Simulation summary

## rhombohedral Ag3TaSSe3 [R3m, rhombohedral]
r2SCAN+D3(BJ)-ATM+SOC results
volume: 28.7 Å³ per atom

## hexagonal LaNi6Ga4 [P-6m2, hexagonal]
DFT-r2SCAN results
volume: 14.1 Å³ per atom

## rhombohedral FeAuF6 [R-3, rhombohedral], -0.8% equibiaxial strain in (10-10)
r2SCAN+rVV10 results
volume: 12.7 Å³ per atom

## orthorhombic K2AsTe2 [Pnma, orthorhombic]
r2SCAN+rVV10 results
volume: 36.9 Å³ per atom
experiment: volume = 37.60 Å³/atom (diffraction)

## Ti2CrCo [Fm-3m]
DFT-r2SCAN results
volume: 14.1 Å³ per atom

## rhombohedral Ag3LiS2 [R-3m, rhombohedral]
DFT-PBEsol results
volume: 23.0 Å³ per atom

## tetragonal YPd14In [P4/mmm, tetragonal]
DFT-r2SCAN results
volume: 15.7 Å³ per atom

## orthorhombic PdO2 [Pnnm, orthorhombic]
DFT-r2SCAN results
volume: 10.4 Å³ per atom

## Sr3CaF8 [I4/mmm]
DFT-r2SCAN results
volume: 15.5 Å³ per atom

## tetragonal La2IrGa12 [P4/nbm, tetragonal]
DFT-r2SCAN results
volume: 19.6 Å³ per atom

## monoclinic Hf2GePtS8 [C2/m, monoclinic]
DFT-r2SCAN results
volume: 21.5 Å³ per atom

## monoclinic Ti2NiSb [P21/m, monoclinic]
DFT-r2SCAN results
volume: 17.0 Å³ per atom

## gamma′-GaSe, under 2 GPa pressure
r2SCAN+D3(BJ) results
volume: 23.2 Å³ per atom
experiment: GaSe (P63/mmc) at ambient pressure: volume = 24.24 Å³/atom (diffraction)

## monoclinic SbS2 [C2/m, monoclinic]
PBEsol+D3(BJ) results
volume: 20.9 Å³ per atom

## tetragonal Ti4NiAl11 [P4mm, tetragonal]
DFT-r2SCAN results
volume: 15.2 Å³ per atom

## monoclinic Cu2Sc2STe3 [C2, monoclinic], +1% equibiaxial strain in (100)
DFT (LDA) results
volume: 22.1 Å³ per atom

## monoclinic Na4SrGe2Se6 [C2, monoclinic]
r2SCAN+rVV10 results
volume: 25.6 Å³ per atom

## tetragonal AgAlSiS4 [I-4, tetragonal]
optB86b-vdW results
volume: 21.7 Å³ per atom

## triclinic C6H8Cl2CuN4 [P-1, triclinic]
r2SCAN+rVV10 results
volume: 10.3 Å³ per atom
experiment: volume = 10.61 Å³/atom (100 K, diffraction)

## orthorhombic HfTi2As [Cmcm, orthorhombic]
DFT-r2SCAN results
volume: 17.5 Å³ per atom

## YHfNO2 [I212121]
DFT-r2SCAN results
volume: 13.0 Å³ per atom

## Ni4TiGe3 [Im-3m]
DFT-r2SCAN results
volume: 12.5 Å³ per atom

## orthorhombic La4Au2Zn3Ag3 [Fmm2, orthorhombic]
HSE03 results
volume: 24.1 Å³ per atom

## trigonal HfNb3Sn2C2 [P3m1, trigonal]
DFT-r2SCAN results
volume: 16.2 Å³ per atom